| crystal | space group | system | functional | remark | result | experiment |
|---|---|---|---|---|---|---|
| WSi2As2P2 | R3m | - | r2SCAN+rVV10 | - | net magnetization 0.00 μB per atom | - |
| Li5AsO5 | C2/m | - | r2SCAN meta-GGA | - | enthalpy of formation -1.96 eV per atom | - |
| ordered Ga0.5Al0.5As | P-4m2 | lattice parameters set to GaAlP2 values | DFT-LDA | doubtful | direction-averaged optical dielectric constant 10.40 | - |
| 3R-TaS2 | R3m | - | rev-vdW-DF2 | - | interlayer sliding barrier 1.54 meV/Å² | - |
| PbCd5Ti7O20 | P1 | - | DFT-LDA | - | crystallographic density D_x 6.59 g/cm³ | - |
| otavite (CdCO3) | R-3c | - | DFT (PBEsol) | without LO-TO splitting | highest Γ-point phonon frequency 1389 cm^-1 | highest zone-centre phonon = 1393 cm⁻¹ (powder, Raman at ambient conditions) |
| Ni3UO6 | R3 | - | r2SCAN+U | - | crystallographic density D_x 7.60 g/cm³; formation energy ΔE_cp relative to the most competing phases 44 meV atom⁻¹ | - |
| AgCu2NbSe4 | P-42m | - | r2SCAN meta-GGA | - | enthalpy of formation -0.58 eV per atom | - |
| CuAu-ordered Ga0.5Al0.5N | - | under biaxial strain of -1.5% in the (110) plane, other dimensions fixed | DFT (PBE) | - | static dielectric constant ε_0 9.2 | - |
| Ga2Al2PAs3 | P-4m2 | under biaxial strain of +1% in the (001) plane, other dimensions fixed | r2SCAN meta-GGA | - | lowest zone-center optical phonon frequency (negative if imaginary) 77.21 cm^-1; direction-averaged optical dielectric constant 9.506; mean long-wavelength refractive index 3.083 | - |
| braggite (PdPt3S4) | - | - | HSEsol | - | enthalpy of formation -0.61 eV per atom | - |
| HP3-SiS2 | - | neutral S_Si, 24-atom simulation cell | HSE06@PBE | - | calculated maximum gap around the Fermi energy 1.543 eV; calculated gap between the highest occupied and lowest unoccupied levels 1.543 eV | - |
| AgMnIO6 | R3 | - | r2SCAN+U | - | calculated energy gap 1.02 eV | - |
| Al5Co2MnPtIr | Pm | - | PET-OMat-S (machine-learned potential) | - | lowest zone-center optical phonon frequency (negative if imaginary) 101.6 cm^-1 | - |
| fergusonite-type EuTaO4 | - | - | r2SCAN meta-GGA | the magnetic order is undecided | max. atomic moment 5.95 μB; saturation magnetisation μ_0M_s 0.92 T; ferromagnetic stabilization energy relative to the lowest competing magnetic order 0.0 meV per magnetic atom | - |
| PtRuAgAl | F-43m | - | PET-OMat-S (machine-learned potential) | - | lowest zone-center optical phonon frequency (negative if imaginary) 126.2 cm^-1 | - |
| beta-AgI | P6_3mc | - | r2SCAN meta-GGA | - | lowest zone-center optical phonon frequency (negative if imaginary) 17.99 cm^-1 | - |
| K2PdBr4 | P4/mmm | under uniaxial strain of +3% in the [001] direction, other dimensions fixed | DFT (PBEsol) | doubtful | harmonic mean of the directional hole effective masses 3.587 m₀ | - |
| WO3 | P4/nmm | neutral Cu interstitial, 32-atom cell, O-rich | BLYP | doubtful: it includes the strain energy of another functional's geometry | ΔE_f 1.49 eV | - |
| LiFeS2 | I-42d | - | HSE06 hybrid DFT | - | calculated energy gap 2.56 eV | - |
| cristobalite-type BPO4 | - | - | WC | doubtful | harmonic mean of the directional hole effective masses 3.732 m₀ | - |
| KLiO | P6_3/mmc | - | r2SCAN+rVV10 | - | crystallographic density D_x 2.55 g/cm³; formation energy ΔE_cp relative to the most competing phases 78 meV atom⁻¹; cohesive energy per atom 3.33 eV per atom | - |
| NaSnN | P6_3mc | - | DFT-LDA | - | volume per atom 16.6 Å³/atom | volume = 17.44 Å³/atom (220 K, diffraction) |
| HgSiSe3 | P2_1 | - | r2SCAN+rVV10 | - | volume per atom 26.7 Å³/atom | - |
| C54 TiSi2 | Fddd | -1.5% uniaxial strain along [010] | MACE-MPA-0 (machine-learned potential) | - | strain energy 2.361 meV atom⁻¹; σ (uniaxial, tension positive) -3.617 GPa | - |
| Hf2ZnN | Cmcm | - | r2SCAN meta-GGA | - | enthalpy of formation -1.09 eV per atom | - |
| TaSTe | R3m | free-standing 2D crystal, 3 monolayers | DFT-LDA | - | cleavage energy E_cl 0.28 J/m2 | - |
| rock-salt SrTe | Fm-3m | - | DFT (PBEsol) | - | harmonic mean of the directional hole effective masses 0.323 m₀ | - |
| MgGeN2 | R-3m | - | PET-MAD-S 1.6 (machine-learned potential) | - | lowest zone-center optical phonon frequency (negative if imaginary) 223.6 cm^-1; mean κ_lat (T = 300 K) 20.53 W/m-K; lattice thermal conductivity perpendicular to the c axis at room temperature 22.28 W/m-K; κ_L along the c axis at room temperature 17.03 W/m-K; isotropic average of the lattice thermal conductivity tensor at room temperature in the absence of isotopic disorder 21.71 W/m-K | - |
| LiSrBiSe3 | Imm2 | - | HSE06 hybrid DFT | - | calculated minimum direct band gap 1.36 eV | - |
| Pt7Li | Fm-3m | lattice parameters set to Pt7Cu values | DFT (PBEsol) | - | intrinsic resistivity at 300 K 9.8 μΩ·cm | - |
| B1 BaTe | - | uniaxially strained by -0.75% along [110] | DFT (PBEsol) | doubtful | CBM effective mass 0.35 m₀ | - |